Computed values

| crystal | space group | system | theory | E<sub>f</sub> [eV atom⁻¹] | lab value |
|---|---|---|---|---|---|
| Ta<sub>2</sub>CN | No. 166 | - | DFT-r2SCAN | -0.90 | - |
| PbMgSe<sub>2</sub> | No. 166 | - | PET-OMat-S (machine-learned potential) | -0.87 | - |
| CaFeO<sub>2</sub>Br | No. 129 | - | r²SCAN+rVV10 | -2.06 | - |
| CdSnP<sub>2</sub> chalcopyrite | - | - | DFT-r2SCAN | -0.18 | formation enthalpy -89.8 kJ/mol, or -0.233 eV/atom |
| GdPt<sub>2</sub>Si | No. 62 | - | DFT-r2SCAN | -1.19 | - |
| Tl4SrSe3 | I4/mcm | - | r²SCAN+rVV10 | -0.89 | - |
| cubic Mg<sub>2</sub>Si | - | - | DFT-PBEsol | -0.15 | formation enthalpy -63.59 kJ/mol (cubic) |
| CdZn<sub>2</sub>Se<sub>3</sub> | No. 119 | - | PET-OMAD-S (machine-learned potential) | -0.63 | - |
| Ti<sub>2</sub>Si<sub>2</sub>O<sub>7</sub> | No. 12 | spin polarisation off | DFT-r2SCAN | -3.01 | - |
| Ba<sub>2</sub>CaSn<sub>3</sub>O<sub>9</sub> | No. 123 | - | MACE-MPA-0 (machine-learned potential) | -2.30 | - |
| ZrWGe<sub>2</sub> | No. 187 | - | PET-OMat-S (machine-learned potential) | 0.02 | - |
| Co<sub>2</sub>TaWTe<sub>2</sub> | No. 160 | - | r²SCAN+rVV10 | -0.06 | - |
| LiBH<sub>4</sub> | No. 36 | - | DFT-PBE | -0.32 | LiBH4 (orthorhombic, Pnma): formation enthalpy -191 kJ/mol, or -0.33 eV/atom |
| CrMnB<sub>8</sub> | No. 18 | - | DFT-PBE | -0.30 | - |
| La2NiPdO6 | P21/c | - | DFT-r2SCAN | -2.35 | - |
| Li<sub>10</sub>Sc<sub>3</sub>TeBr<sub>17</sub> | No. 1 | - | DFT-r2SCAN | -1.77 | - |
| Sr<sub>2</sub>MgTeO<sub>6</sub> | No. 12 | - | DFT-r2SCAN | -2.55 | - |
| GaIn<sub>2</sub> | No. 225 | - | WC | 0.05 | - |
| MgAl<sub>4</sub> | No. 194 | - | r²SCAN+rVV10 | 0.04 | - |
| Be<sub>4</sub>Si<sub>2</sub>O<sub>7</sub>(OH)<sub>2</sub>·H<sub>2</sub>O | No. 44 | - | r²SCAN+rVV10 | -2.43 | - |
| ScNi | No. 62 | - | DFT-PBE | -0.50 | ScNi (Pm-3m): formation enthalpy -89.4 kJ/mol (powder, direct synthesis calorimetry) |
| Lu<sub>2</sub>OsPt | No. 225 | - | DFT-r2SCAN | -0.79 | - |
| TiBe | No. 63 | - | DFT-r2SCAN | -0.09 | - |
| TaAl | No. 123 | - | DFT-PBEsol | -0.22 | TaAl (phase not stated): formation enthalpy -19.2 kcal/mol (298 K) |
| Rb<sub>4</sub>IF<sub>3</sub> | No. 221 | - | DFT-PBEsol | -2.15 | - |
| FeVCl2F4 | P42nm | - | r²SCAN+U | -2.33 | - |
| NaAcO | P4/nmm | - | DFT-r2SCAN | -2.01 | - |
| CsSrBiO<sub>3</sub> | No. 164 | - | DFT-r2SCAN | -1.98 | - |
| KLuTe<sub>2</sub> | No. 166 | - | DFT-PBE | -1.33 | - |
| Fe2TcSi | I4/mmm | - | DFT-PBE | -0.12 | - |
| LaAlGe | No. 109 | - | PET-OMat-S (machine-learned potential) | -0.71 | - |
| Pb<sub>2</sub>SnTiO<sub>6</sub> | No. 99 | input structure in space group P4mm | DFT (LDA) | -2.16 | - |